First-principles data

compound & symmetry & system & functional & result & expt. \\
\hline
scheelite-type RbIO4 & - & - & DFT (r2SCAN) & crystal density 4.02 g cm⁻³; E_hull (compound itself excluded from the hull) 93 meV atom⁻¹; cohesive energy of the solid 2.98 eV/atom & density = 3.918 g/cm³ (tetragonal, given as specific gravity) \\
NiAs-type MnSe & - & - & r²SCAN+rVV10 & mean atomic volume 19.4 Å3/atom & MnSe (P63mc): volume = 24.70 Å³/atom (diffraction) \\
half-Heusler MgNiBi & F-43m, cubic & - & DFT-LDA & E_f -0.27 eV/atom & - \\
BaLa7Bi8 & Fm-3m & - & r²SCAN+rVV10 & net magnetization 0.00 μB/atom & - \\
InF3 & R-3c, rhombohedral & - & DFT (PBEsol) & calculated lowest direct band-gap energy E_dir 4.168 eV & band gap = 8.2 eV \\
NaCu2AlP2 & Ibam, orthorhombic & - & vdW-DF3-opt2 & net magnetization 0.00 μB/atom & - \\
PrRe2B2 & Fddd, orthorhombic & - & DFT (r2SCAN) & crystal density 11.41 g cm⁻³; E_hull (compound itself excluded from the hull) 128 meV atom⁻¹; N(EF) 0.55 per eV per atom & - \\
Ti5CuIn3 & P63/mcm & - & DFT (PBE) & crystal density 6.51 g cm⁻³; cohesive energy of the solid 4.17 eV/atom; N(EF) 1.25 per eV per atom & - \\
InAlPAs & P3m1, trigonal & under biaxial strain of -0.75% in the (0001) plane & DFT (PBEsol) & lattice parameter a 4.045 angstrom; cell length c 6.718 angstrom; crystal density 4.320 g cm⁻³; average nearest-neighbor distance ⟨dNN⟩ 2.427 angstrom; min. Al–1NN distance 2.365 angstrom; maximum first-shell Al–neighbour separation r_max 2.469 angstrom & - \\
PSBr & Pbcm, orthorhombic & - & rev-vdW-DF2 & crystal density 2.60 g cm⁻³ & - \\
Li2MnH4 & Fd-3m, cubic & - & DFT (r2SCAN) & crystal density 1.98 g cm⁻³; E_hull (compound itself excluded from the hull) 27 meV atom⁻¹; cohesive energy of the solid 2.51 eV/atom & - \\
B2 ScPd & - & - & r²SCAN, from the Fermi surface & mean free-carrier plasma frequency ωpl 6.82 eV & - \\